Measured properties

- EuCu4P3 (P4/mmm, Z = 1, 293 K, diffraction): volume of the unit cell (measured) 122.5 Å³
- ScPdGa (Pnma, Z = 4, X-ray diffraction): volume of the unit cell (measured) 206.7 Å³
- BaSi2PbO6 (Cmcm, Z = 4, 296 K, diffraction): volume of the unit cell (measured) 620.2 Å³
- C14H26NiO6 (P-1, Z = 1, 293 K, diffraction): volume of the unit cell (measured) 406.9 Å³
- BaNi2P2O8 (R-3, hexagonal axes, 39 atoms per cell, diffraction): volume of the unit cell (measured) 464.4 Å³
- Sn15Os3O14 (Cm, Z = 2, 293 K, diffraction): volume of the unit cell (measured) 1079 Å³
- DyCuSi (P63/mmc, Z = 2, diffraction): volume of the unit cell (measured) 110.4 Å³
- NaLuO2 (R-3m, hexagonal axes, Z = 3): volume of the unit cell (measured) 157.6 Å³
- GeP2H14C5O2F4 (Cmce, Z = 8, 120 K, diffraction): volume of the unit cell (measured) 2204 Å³
- Nd2NiO4 (Cmce, 28 atoms per cell, diffraction): volume of the unit cell (measured) 363.5 Å³
- C4H7BrN (P-1, Z = 2, 293 K, diffraction): volume of the unit cell (measured) 265.9 Å³
- Mg2Sn (Fm-3m, Z = 4, diffraction): volume of the unit cell (measured) 308.8 Å³
- LaAl20Cr2 (Fd-3m, Z = 8, 298 K, diffraction): volume of the unit cell (measured) 3080 Å³
- Lu3Ni7B2 (P63/mmc, 24 atoms per cell, 298 K): volume of the unit cell (measured) 308.9 Å³
- PrH12N3O15 (P-1, 62 atoms per cell, 100 K, diffraction): volume of the unit cell (measured) 626.6 Å³
- Mn5P6H6O18 (P-3c1, Z = 2, 100 K, diffraction): volume of the unit cell (measured) 876.7 Å³